Simulation summary

La2AuAlSe5 [Cmc21, orthorhombic] | r²SCAN+rVV10 | mean La Bader volume 21.6 Å3 | mean Au Bader volume 23.5 Å3 | mean Al Bader volume 6.1 Å3 | mean Se Bader volume 30.2 Å3
Hf3O3N2 [Cmcm, orthorhombic], native hafnium interstitial (Hf_i) | r²SCAN with HSE06 band edges (remark: further charges may be stable) | 300 K emission peak width (FWHM) for capture of a VBM hole by the +3 charge state 0.57 eV
BaMg2BiSb [Pnma, orthorhombic] | r²SCAN | net spin moment 0.0 μB/atom
KCuThS3 [Cmcm, orthorhombic] | r²SCAN | highest infrared-active longitudinal optical mode frequency 329 1/cm
Ba2CaCu3F14 [C2/c, monoclinic], 300 K | r²SCAN | median mean free path of heat carriers 13 nm | median heat-carrier speed 2.2 km/s | median relaxation time of heat-carrying phonons 4.7 ps
NbV2In [P4/mmm, tetragonal] | HISS | computed bandgap 0.0 eV
Cd3Mg2S4Te [R3m] | r²SCAN | volume 26 Å^3/atom
C10H8IN3NiO [C2/m, monoclinic] | r²SCAN+rVV10 | O quadrupolar coupling magnitude 5.09 MHz | position of the highest-frequency peak in the oxygen NQR spectrum 1.49 MHz | iodine electric field gradient (V_zz) 41.7 ×10²¹ V/m² | EFG asymmetry parameter η at the I site 0.05 | I quadrupolar coupling magnitude 693 MHz | position of the highest-frequency peak in the iodine NQR spectrum 208 MHz
BaLaZn3In [P3m1, trigonal] | MACE-MPA-0 (machine-learned potential) | bulk modulus B_0 36 GPa
SrCuIn2Ge [I4mm, tetragonal] | SevenNet-l3i5 (machine-learned potential) (remark: without LO-TO splitting) | maximum zone-center phonon frequency (no LO-TO splitting) 221 1/cm
Ti5Ru6As [Immm, orthorhombic], (001)-oriented surface, 6.4 Å thick | r²SCAN | electron work function 4.7 eV
L12 Pt3In, -0.8% uniaxial deformation along [110] | r²SCAN | volume 16 Å^3/atom [experimental value: unstrained Pt3In (Pm-3m): volume 15.86 Å³/atom (diffraction)]
RbPuSnCl6 [P312] | r²SCAN+rVV10 shifted to the HSE06 gap | E_onset (direct absorption, α = 1/μm) 4.81 eV | computed onset energy in excess of the band gap E_g 1.37 eV | E_onset (direct absorption, α = 10/μm) 5.97 eV | direct absorption coefficient at 589 nm 0.00 per μm | ideal PCE at 0.5 μm absorber thickness (direct transitions only) 0.2 %
Sc4MgAg3 [Pmmm] | r²SCAN (remark: metallic, and in good metals electrons carry most of the heat) | Wiedemann–Franz estimate of κ_e at T = 300 K 19 W/m·K | Pugh's ductility index (B/G) 2.28 | longitudinal speed of sound 4.78 km/s | transverse speed of sound 2.51 km/s | average sound velocity 2.81 km/s | T_Debye 305 K | κ_L,min 0.73 W/m·K
Sn3Si3N8 [R3, rhombohedral] | r²SCAN | D_calc 5.385 g/cm³ | ⟨d_NN⟩ 1.802 Å | lattice constant a 9.776 Å | lattice parameter c 6.175 Å | average distance from the Sn site to its 4 nearest neighbors 2.008 Å
Zr2TiZn3 [P4/mmm, tetragonal], (101)-oriented surface, 9.2 Å thick | HSE | electron work function 3.8 eV
orthorhombic KAs(001) covered by cubic SnTe(100) | r²SCAN+rVV10 | ideal work of separation 0.509 J m⁻² | smallest cross-interface atomic separation 3.01 Å | potential step due to the interface dipole 2.62 eV
WSnO4 [P213, cubic] | GGA-PBEsol | formation energy -1.9 eV/atom [experimental value: WSnO4 (phase not stated): formation enthalpy -2.009 eV/atom (298 K)]
C12H24MnN6O2S4 [P21/c, monoclinic] | rVV10 (remark: without LO-TO splitting) | maximum zone-center phonon frequency (no LO-TO splitting) 3347 1/cm
BaSb2O6 [Pbam] | GGA-PBEsol | orientationally averaged effective hole mass (harmonic average) 1.419 m₀ | modulus of rigidity (Hill average) 72.62 GPa | isotropic Young's modulus in the Voigt–Reuss–Hill (VRH) scheme 183.5 GPa | Voigt-Reuss-Hill Poisson ratio ν_VRH 0.264 | aggregate compressional wave velocity V_P 5.924 km/s
NaCa2YCl8 [P2/m, monoclinic] | r²SCAN+rVV10 | valence-band separation E_v1 − E_v2 0.07 eV
Y4TeSe3 [P63/mmc, hexagonal] | r²SCAN+rVV10 | DOS at E_F 0.37 per eV per atom
Cs3RuCl7 [P4/mbm, tetragonal] | r²SCAN+rVV10 | average spin moment per Ru atom including induced moments 2 μB
Na3Ca3InP4 [P63mc, hexagonal], (10-10)-oriented surface, terminated by Ca over 2 Na, from the bulk band edges | r²SCAN | surface electron affinity (EA) 1.3 eV